Experimentally, Ta2O5 (phase not stated) has a static permittivity of 25 (298 K, approximate). r2SCAN meta-GGA predicts that lambda-Ta2O5 (Pbam) has a static dielectric constant of 56.4.
DFT (PBEsol) predicts that MgZnSe₂ (P3m1) has a static dielectric constant of 8.8.
Experiment gives LiGeBO4 (I-4) a static permittivity of 6.28 (polycrystal, 97% dense, Hakki-Coleman microwave resonator). r²SCAN+rVV10 predicts that LiGeBO₄ (I4̄) has a static dielectric constant of 6.2.
r2SCAN meta-GGA gives BiMoSbO₆ (Pca2₁) a static dielectric constant of 28.0.
r²SCAN+rVV10 predicts that CsYZnSe₃ (Cmcm) has a static dielectric constant of 10.3.
r²SCAN+D4 predicts that La₂GeI₂ (R3̄m) has a static dielectric constant of 24.8.
r2SCAN meta-GGA predicts that CaMg2GaN3 (R3m) has a static dielectric constant of 15.7.
r²SCAN+rVV10 gives Lu₂AgCuTe₄ (P4̄) a static dielectric constant of 17.8.
As measured, MgGeO3 (Pbca) has a static permittivity of 6.8 (polycrystal, microwave dielectric measurement). DFT (PBEsol) gives ilmenite-type MgGeO₃ a static dielectric constant of 10.7.
DFT (PBEsol) gives RbCdScTe₃ (Cmcm) a static dielectric constant of 19.9.
r²SCAN+rVV10 predicts that Bi₂SeS₂ (R3̄m) has a static dielectric constant of 58.0.
r2SCAN meta-GGA gives CsLi₄Cl₅ (Pmc2₁) a static dielectric constant of 5.5.
In experiments on GaN (F-43m), the static permittivity is 9.3 (zincblende). DFT (PBEsol) gives zinc-blende GaN a static dielectric constant of 10.6.
DFT (PBEsol) gives LaAgO₂ (R3̄m) (under 5 GPa pressure) a static dielectric constant of 10.9.
DFT (PBEsol) gives chalcopyrite MgSiAs2 (I-42d) (remark: doubtful) a static dielectric constant of 12.5.
DFT (PBEsol) predicts that ThTi₂O₆ (C2/c) (+0.5% strain applied along the [010] axis) has a static dielectric constant of 34.6.